DFT results

compound & space group & system & method & remark & result & experiment \\
\hline
SrCo2F6 & P-31m & - & r2SCAN+U & - & root-mean-square displacement of strontium along the c axis at 298 K 0.085 Å; rms displacement of Sr perpendicular to c at 298 K 0.103 Å; root-mean-square displacement of cobalt along the c axis at 298 K 0.112 Å; rms displacement of Co perpendicular to c at 298 K 0.089 Å; root-mean-square displacement of fluorine along the c axis at 298 K 0.141 Å; rms displacement of F perpendicular to c at 298 K 0.125 Å & - \\
I-42d CuGaSe2(110) on Pm-3m SrTiO3(110) & - & - & r2SCAN+rVV10 & - & work of separation W_sep 1.04 J/m²; minimum interfacial distance 1.89 Å; interface dipole barrier 1.11 eV & - \\
orthorhombic K3WAsSe3 & Pnma & - & r²SCAN & - & ρ 3.94 g/cm3; decomposition energy (negative if stable) 21 meV per atom; cohesive energy E_c 3.55 eV atom⁻¹ & - \\
monoclinic La2IrCu2 & C2/m & - & r²SCAN & - & calculated bandgap 0.0 eV & - \\
tetragonal Ca2CuFeO3Se & P4/nmm & - & PBEsol & - & DOS near E_F (about ±0.4 eV) 0.372 states/eV per atom; spin polarization near E_F -60.65 %; G_VRH 45.89 GPa; VRH-averaged elastic modulus E 118.5 GPa; elastic stiffness constant C11 152.1 GPa; elastic stiffness constant C12 83.10 GPa & - \\
SrMg2As2 & P-3m1 & Dy on Sr's site & r2SCAN+rVV10 with HSE06 band edges & further charges may be stable; 4f levels left out & (0/+1) defect level above the top of the valence band 1.81 eV; (0/+1) defect level below the bottom of the conduction band 0.14 eV & - \\
Ba2SrRe2N6 & C2/m & - & r²SCAN & - & mean net atomic charge of Ba from Bader analysis 1.54 e; mean net atomic charge of Sr from Bader analysis 1.59 e; mean net atomic charge of Re from Bader analysis 1.71 e; mean net atomic charge of N from Bader analysis -1.35 e & - \\
tetragonal Hf2MoCo & P4/mmm & - & r²SCAN & - & Hf-5d N(E_F) per eV per Hf atom 0.43; Mo-4d N(E_F) per eV per Mo atom 1.25; Co-3d N(E_F) per eV per Co atom 0.49 & - \\
orthorhombic silicon(IV) selenide & - & (001) in-plane biaxial strain of +1.5% & rev-vdW-DF2 & without LO-TO splitting & highest-frequency Γ mode without LO–TO splitting 485 cm-1 & unstrained SiSe2 (bulk chain structure of edge-sharing tetrahedra, Ibam): highest zone-centre phonon 515 cm⁻¹ (Raman) \\
kyawthuite (bismuth antimonate) & - & - & BLYP & of the electrons alone, at long wavelengths & optical index n 2.35; linear birefringence 0.199 & - \\
monolayer PbI2 on NiTe2 & - & - & r2SCAN+rVV10 & - & unrelaxed work of adhesion 0.204 J/m²; interfacial separation d_int 3.66 Å; contact work function 4.65 eV; vacuum level shift on adding the 2D layer -0.133 eV & - \\
Co3Ga & Fm-3m & double counting: fixed, bands: pbesol, kelvin: 600 & PBEsol+DMFT at 600 K with a fixed double counting & - & magnetic-ion contribution to the states at the poorer edge of the DMFT gap (0 if there is no gap or a wide band sets it) 0.00 % & - \\
Y2TiPt2In3 & Amm2 & - & r²SCAN & - & In 5s orbital occupancy per atom 1.1; mean energy of the filled indium 5s states measured from the Fermi level -5.85 eV; In 5p orbital occupancy per atom 2.2; mean energy of the filled indium 5p states measured from the Fermi level -2.75 eV & - \\
rhombohedral NaHoSe2 & R-3m & holes & HSE06 & - & peak thermoelectric power factor per relaxation time at room temperature 13 ×10¹⁰ W/(m K² s); peak thermoelectric power factor per relaxation time at 600 K 37 ×10¹⁰ W/(m K² s); peak thermoelectric power factor per relaxation time at 900 K 60 ×10¹⁰ W/(m K² s) & - \\
monoclinic KYbSiS4 & P21 & - & PBE0 & - & average volume per atom 25 Å^3/atom & volume 24.10 Å³/atom (298 K, diffraction) \\
triclinic Cu6Cd6Al5GeS18 & P1 & - & r2SCANh & - & calculated band gap including spin-orbit coupling 1.59 eV; ρ 4.11 g/cm3; decomposition energy (negative if stable) 44 meV per atom & - \\
C2/m Ni3Sn4 (100) contact to F-43m ZnS (100) & - & - & r2SCAN+rVV10 with HSE06 band edges & this method failed a lab check: a barrier's change between two metals on one substrate & electron injection barrier 1.54 eV; hole injection barrier 1.86 eV & - \\
tetragonal Sr2MgAu4Al3 & P-4m2 & - & PBEsol+SOC & - & electrical resistivity along the a axis at room temperature 33 μΩ·cm; resistivity parallel to c at room temperature 81 μΩ·cm & - \\
PtS & P42/mmc & -3% biaxial strain in the (100) plane & PBEsol & - & frequency of the lowest Γ-point optical mode (negative values denote imaginary frequencies) 107.3 cm-1 & - \\
Y3MgC & Pm-3m & - & r²SCAN & - & absorptive part of the interband relative permittivity at 0.5 eV 29; absorptive part of the interband relative permittivity at 0.75 eV 18; absorptive part of the interband relative permittivity at 1 eV 14; absorptive part of the interband relative permittivity at 1.25 eV 12; absorptive part of the interband relative permittivity at 1.5 eV 12; absorptive part of the interband relative permittivity at 2 eV 14 & - \\
monoclinic Cs2S2O3·H2O & C2/m & - & r²SCAN & - & B_0 20 GPa & - \\
tetragonal MgPt2In & I4/mmm & - & SevenNet-l3i5 (machine-learned potential) & - & frequency of the lowest Γ-point optical mode (negative values denote imaginary frequencies) 90.40 cm-1 & - \\
P6/mmm ZrB2(0001) on R-3 NaBiO3(0001) & - & - & r2SCAN+rVV10 & - & minimum interfacial distance 2.24 Å; interface dipole barrier 1.20 eV & - \\
(010)-oriented monoclinic KCaBrI2 surface & P21/m & 9.2-Å-thick slab & PBEsol & - & surface electron affinity χ 2.3 eV & - \\
Rb3AmF8 & I4/mmm & - & r²SCAN & - & formation energy relative to the convex hull 0.0 meV per atom; cohesive energy E_c 4.08 eV atom⁻¹; ρ 4.73 g/cm3; spin-orbit-corrected formation energy per atom -3.170 eV atom⁻¹ & - \\
MnP-type zirconium monotelluride & - & - & G₀W₀@r2SCAN & - & excited-electron lifetime at 2 eV from one-shot GW 5.0 fs; inelastic mean free path of electrons at 2 eV from one-shot GW 1.4 nm; inelastic mean free path of electrons at 5 eV from one-shot GW 0.6 nm; G0W0 quasiparticle lifetime of holes 2 eV below the Fermi level 6.4 fs; hole IMFP at 2 eV (G0W0) 2.91 nm & - \\
Ge3Te4 & R-3m & - & r2SCAN+rVV10 & - & ΔE_f 0.0 eV atom⁻¹ & - \\
BaCaPd8B2 & P6/mmm & - & r²SCAN & - & D(E_F) 0.31 per eV per atom & - \\
RaLa2H8 & Immm & - & r²SCAN & - & electron DOS effective mass 2.2 m_0; effective density of states for electrons at room temperature 8.3e+19 cm^-3; energy of the next conduction band above the lowest one 0.92 eV; effective mass (holes) 0.72 m_0; density of states effective mass of holes 1.3 m_0; effective valence band density of states (300 K) 3.8e+19 cm^-3 & - \\
I-42d MgGeAs2 (001) with a P212121 As2O5 (100) overlayer & - & - & r2SCAN+rVV10 & - & work of separation W_sep 2.26 J/m²; minimum interfacial distance 1.74 Å; interface dipole barrier 0.97 eV & - \\
triclinic CsGaSn2F8 & P-1 & - & r²SCAN & - & mean Bader basin volume V_Bader of Cs 35.9 Å³; mean Bader basin volume V_Bader of Ga 6.5 Å³; mean Bader basin volume V_Bader of Sn 24.2 Å³; mean Bader basin volume V_Bader of F 15.6 Å³ & - \\
Li2MgBr3Cl & Amm2 & - & r²SCAN & - & static dielectric constant 9 & - \\